VAu3 (space group P4/mmm) by DFT-r2SCAN → interband ε2 (3 eV) 13, interband ε2 (5 eV) 6.1
BaIrGa$_2$ (space group Cmcm, orthorhombic) by DFT-r2SCAN (remark: metallic, and in good metals electrons carry most of the heat) → bulk over shear modulus 2.41, longitudinal sound speed 3.52 km/s, transverse sound speed 1.82 km/s, mean sound speed 2.03 km/s, Debye temperature 212 K, minimum lattice thermal conductivity 0.49 W/(m K)
Be$_2$Zn$_3$SSe$_4$ (space group R3m, rhombohedral) by DFT-PBEsol → calculated smallest direct gap 1.891 eV
K$_6$Mg$_2$O$_5$ (space group C2/m, monoclinic) by r²SCAN + SOC → r2SCAN gap with the coupling 2.24 eV
cobalt titanium trioxide (CoTiO$_3$) (space group R$\bar{3}$, rhombohedral) by DFT-HSE06 → spin moment of Co 2.60 μB [lab value: ordered moment 3.08 μB (ilmenite, for Co, 1.5 K, neutron powder diffraction)]
CsSbF6 (space group R-3), Ba on Cs's site, in the growth that favours it most by r²SCAN with HSE06 band edges → formation energy with Fermi level in mid gap -1.03 eV
Rb$_4$NaTl$_3$I$_8$ (space group R$\bar{3}$m, rhombohedral) by r²SCAN+rVV10 → formation energy -1.29 eV/atom
Ir$_5$In$_7$ (space group I4mm, tetragonal) by DFT-r2SCAN → permittivity at 633 nm (ε1) -4.2, permittivity at 633 nm (ε2) 18
Nb$_3$WPt$_2$Al$_6$ (space group R3m, rhombohedral) by MACE-MPA-0 (machine-learned potential) → volume 15.3 Å³/atom
HfSnSi$_2$O$_7$ (space group C2, monoclinic), positive charge carriers (holes) by r²SCAN + SOC → Seebeck coefficient at 600 K (doping 1e+18 per cm³) 760 μV/K, Seebeck coefficient at 600 K (doping 1e+19 per cm³) 561 μV/K, Seebeck coefficient at 600 K (doping 1e+20 per cm³) 364 μV/K, Seebeck coefficient at 600 K (doping 1e+21 per cm³) 174 μV/K
In3Se2S2 (space group R-3m) by r²SCAN+rVV10 → width of the clear window above the lowest plasmon 0.65 eV, width of the hyperbolic range of photon energy 0.91 eV, chroma C* 9, lightness L* 55, redness a* -1, yellowness b* -9
ErCuS$_2$ (space group Pnma, orthorhombic), S-site vacancy, Wyckoff site 4c, atomic coordinates 0.3, 0.25, 0.26 by r²SCAN with HSE06 band edges (remark: further charges may be stable) → emission width at 300 K (hole capture at charge +1) 0.47 eV
MnInF$_3$ (010) surface (space group P$\bar{1}$, triclinic), F-terminated, with In beneath by r²SCAN+U+rVV10 → outer atoms move out from slab middle (F) -0.20 Å
Ag3Sn4Se8 (space group C2/m) by r²SCAN+rVV10 → electrons per atom (filled shells, Ag 4d) 9.8, band centre from the Fermi level (filled shells, Ag 4d) -3.99 eV, electrons per atom (filled shells, Sn 5s) 1.6, band centre from the Fermi level (filled shells, Sn 5s) -6.94 eV, electrons per atom (filled shells, Sn 5p) 1.9, electrons per atom (filled shells, Se 4p) 4.6
cadmium gallium sulfide (CdGa$_2$S$_4$) (space group P$\bar{4}$2m, tetragonal) by DFT-PBEsol → lowest optical phonon at the zone centre (negative if imaginary) 70.55 cm⁻¹, mean electronic relative permittivity 6.114, long-wavelength refractive index (mean over directions) 2.473, birefringence (extraordinary less ordinary index) -0.045 [lab value: CdGa2S4 (I-4): electronic permittivity 6.2 (along c, 300 K), refractive index 2.3 (single crystal, at 500 nm, in the basal plane)]
manganese(II) selenite (MnSeO$_3$) (space group Pnma, orthorhombic) by r²SCAN+U → magnetic moment 0.00 μB/atom
RhPt2Cu (space group R-3m) by DFT-r2SCAN → sizes of spin moments (with spin-orbit coupling, Rh) 0.40 μB, net spin moment (with spin-orbit coupling) 0.61 μB per formula unit
Y3Cu2Al9 (space group Immm) by DFT-r2SCAN → plasma frequency 3.18 eV, rms Fermi velocity 5.21 ×10⁵ m/s, resistivity times mean free path 27.2 ×10⁻¹⁶ Ω m², lowest plasma frequency 2.53 eV, highest plasma frequency 3.77 eV, resistivity times mean free path along best axis 19.7 ×10⁻¹⁶ Ω m²
Ag12TeO7 (space group R-3) by DFT-r2SCAN → resistivity times mean free path along worst axis 39.1 ×10⁻¹⁶ Ω m²
Cs$_2$KCuCl$_6$ (space group Fm$\bar{3}$m, cubic) by r²SCAN+rVV10 shifted to the HSE06 gap → direct absorption at 589 nm 17 per μm, efficiency of an ideal solar cell 0.5 μm thick by direct absorption 20.2 %
SrAgSi$_3$ (space group I4mm, tetragonal), biaxial ε$_∥$ = +2.4%, (110) plane by DFT-HSE06 → density of states within about 0.2 eV of the Fermi level 0.189 states/eV per atom, energy relative to the unstrained cell 8.254 meV/atom, mean in-plane stress, positive in tension 2.720 GPa
double perovskite Sr$_2$CoUO$_6$ by r²SCAN+U → rms displacement along one axis at 298 K (Sr) 0.089 Å, rms displacement along one axis at 298 K (Co) 0.072 Å, rms displacement along one axis at 298 K (U) 0.060 Å, rms displacement along one axis at 298 K (O) 0.096 Å
LuBiO4 (space group P21/c) by DFT-r2SCAN → energy above hull 0.0 meV/atom, cohesive energy 5.17 eV/atom, density 9.48 g/cm³, formation energy with spin-orbit coupling -2.095 eV/atom
LaRhP (space group P213) by DFT-r2SCAN → states at the Fermi level per eV per atom of its element (La 5d) 0.47, states at the Fermi level per eV per atom of its element (La 4f) 0.056, states at the Fermi level per eV per atom of its element (Rh 4d) 0.39, states at the Fermi level per eV per atom of its element (P 3p) 0.21
Na$_2$MnS$_2$ (space group Ibam, orthorhombic), with the lattice vectors of Na$_2$CoS$_2$ by optB88-vdW → magnetic moment 0.97 μB/atom
P2Te4O13 (space group P21/c) by DFT-HSE06 → electronic permittivity 3.91, refractive index 1.98, birefringence 0.040, reflectance below the gap 0.108, electronic polarisability 30.5 Å³ per formula unit
Ba$_4$OF$_6$ (space group P4$_2$/nmc, tetragonal) by DFT-HSE06 → calculated band gap 5.03 eV
Rh$_2$PdIn$_3$ (space group P4/mmm, tetragonal) by DFT-r2SCAN → bulk modulus 157 GPa
Zr$_2$NiPdAu$_2$In$_2$ (space group P$\bar{4}$m2, tetragonal) by DFT-r2SCAN → reflectance (450 nm) 45 %, reflectance (550 nm) 44 %, reflectance (633 nm) 44 %, reflectance (650 nm) 45 %
HfPd$_6$Au$_2$ (space group P4$_2$/mnm, tetragonal) by DFT-r2SCAN → volume 15.9 Å³/atom
scheelite-type calcium molybdenum oxide (space group I4$_1$/a, tetragonal), biaxial ε$_∥$ = +2%, (110) plane by DFT (LDA) → energy relative to the unstrained cell 4.176 meV/atom, mean in-plane stress, positive in tension 2.758 GPa
Ba$_3$AlAs$_3$ (space group Cmce, orthorhombic) by r²SCAN+rVV10 → formation energy -1.29 eV/atom